sphalerite-type CdTe / r2SCAN+D4 / volume 34.8 Å³ per atom [lab value: volume = 34.01 Å³/atom (diffraction)]
gamma′-AlNi3 / BEEF-vdW / net moment 0.19 μB per atom [lab value: saturation moment per atom = 0.0575 μB (L12)]
Sr4FeO5 (C2) / r2SCAN+rVV10 / density 5.14 g/cm³ / energy above competing phases 165 meV/atom / cohesive energy 5.30 eV/atom
tetragonal O4ScTa (I-4m2) / PBEsol / density 6.117 g/cm³ / mean distance to the nearest neighbour 1.991 Å / lattice constant a 3.925 Å / lattice constant c 10.22 Å / mean distance from the Sc site to its 4 nearest neighbours 2.047 Å
tetragonal CuPt2Si6 (I4/mmm) / r2SCAN / theoretical band gap 0.00 eV
Ta (Im-3m) / optB88-vdW / density of states within about 0.2 eV of the Fermi level 1.361 states/eV per atom / mean Fermi velocity 5.972 10⁵ m/s / Drude plasma energy (mean over directions) 8.969 eV / resistivity times mean free path, ρλ (mean over directions) 4.171 10⁻¹⁶ Ω m² [lab value: plasma energy = 7.2 eV (295 K, Drude fit)]
HfNiGe (F-43m), -3.6% biaxial strain in the (001) plane / PBEsol / lowest optical phonon at the zone centre (negative if imaginary) 181.8 cm⁻¹ / mean lattice thermal conductivity at 300 K 20.34 W/(m K) / lattice thermal conductivity across the c axis at 300 K 21.66 W/(m K) / lattice thermal conductivity along the c axis at 300 K 17.70 W/(m K) / mean lattice thermal conductivity at 300 K with a single isotope of each element 21.12 W/(m K)
tetragonal Br6NiPb (P42/m) / HSE06 / theoretical least direct gap 1.16 eV
rhombohedral AlCdInO4 (R3m) / PET-OMat-S (machine-learned potential) / shear modulus (Hill average) 43.33 GPa / Young's modulus (Hill average) 118.2 GPa / elastic constant C11 196.3 GPa / elastic constant C12 104.3 GPa / elastic constant C13 114.0 GPa / elastic constant C33 264.7 GPa
tetragonal BaO6PbTi2 (I4mm) / PBEsol / hole mass (harmonic mean over directions) 0.866 m_e
cubic BiK3 (Fm-3m) / PBE+D3 / volume 40.6 Å³ per atom [lab value: BiK3 (P63/mmc): volume = 45.17 Å³/atom (diffraction)]
triclinic BiCu3Se4Tl2 (P-1), element: Cu, temperature: 600, vacancies: 0 / PET-MAD corrected by r2SCAN+rVV10, by classical dynamics / log tracer diffusion coefficient of Cu (or its upper limit) at 600 K in the perfect crystal -5.05 log₁₀ of cm²/s / log10 of Cu's ionic conductivity (or its upper limit) at 600 K in the perfect crystal, in dynamics under a potential corrected by DFT -0.14 S/cm / activation energy of Cu's diffusion in the perfect crystal, in dynamics under a potential corrected by DFT 0.12 eV
Li2AuZn (F-43m) / r2SCAN, for the best-conducting or the mean polarisation / energy of the lowest plasmon for the best-conducting or the mean polarisation 4.14 eV
tetragonal AuBaBiLiP (P4/nmm) / r2SCAN / theoretical band gap 0.00 eV
Ba3Co2O6 (I4/mmm) / r2SCAN+U / density 6.06 g/cm³
Fe2O(PO4) (I41md), transition: Néel / r2SCAN fit to orders, mean field / mean-field Néel temperature by the fit to orders 970 K
monoclinic HfNa2S3 (C2/m) / G0W0 with the Bethe-Salpeter equation (from r2SCAN) (remark: estimated for the indirect exciton, with the direct one at 3.42 eV) / theoretical optical gap by G0W0 and the Bethe-Salpeter equation 3.29 eV
cubic Hf3MgN4 (Pm-3m) / r2SCAN / density 11.33 g/cm³ / energy above competing phases -18 meV/atom / cohesive energy 6.82 eV/atom / states at Fermi level 0.14 per eV per atom
hexagonal HfN2Ta (P-6m2), Se_{N}, 1 in 18 / r2SCAN / density of states within about 0.4 eV of the Fermi level 0.325 states/eV per atom
monoclinic AuClS (P21/m) / HSE06+D3 / net moment 0.00 μB per atom
NaCuVF6 (Pc) / r2SCAN / energy of formation -2.75 eV per atom
rhombohedral Ba4Pd3Si5 (R3) / PBEsol / net moment 0.00 μB per atom
RbMo2F7 (I4/mmm) / r2SCAN+U / density 4.91 g/cm³ / energy above competing phases 108 meV/atom
cubic RhScZn2 (Fm-3m) / PBE / energy of formation -0.48 eV per atom
Cs3AuTe2 (C2/c) / r2SCAN+rVV10 / energy of formation -1.02 eV per atom
cubic Al6GdSc (Fm-3m) / r2SCAN / largest atomic moment 7.14 μB / magnetisation 0.00 T / size of the spin polarisation at Fermi level 0.0 % / lead of parallel spins over the best other order -46 meV per magnetic atom
tetragonal CuPt2Zn (I4/mmm) / r2SCAN+rVV10 / net moment 0.00 μB per atom
trigonal AlGaP2 (P3m1), -1% uniaxial strain along [0001] / PET-OMat-S (machine-learned potential) / energy relative to the unstrained cell 1.098 meV/atom / uniaxial stress, positive in tension -1.655 GPa
rhombohedral Cd5Cl2Te4 (R3m) / r2SCAN+rVV10 / energy of formation -0.71 eV per atom
alpha-CsI3Pb (Pm-3m) / r2SCAN+rVV10 / energy of formation -1.14 eV per atom [lab value: CsI3Pb (Pnma): formation enthalpy = -538.9 kJ/mol (solution calorimetry in DMSO)]
rhombohedral InMn3O5 (R3m) / r2SCAN+U / net moment 0.00 μB per atom
orthorhombic AgBiNa2 (Cmme) / r2SCAN+rVV10 / net moment 0.00 μB per atom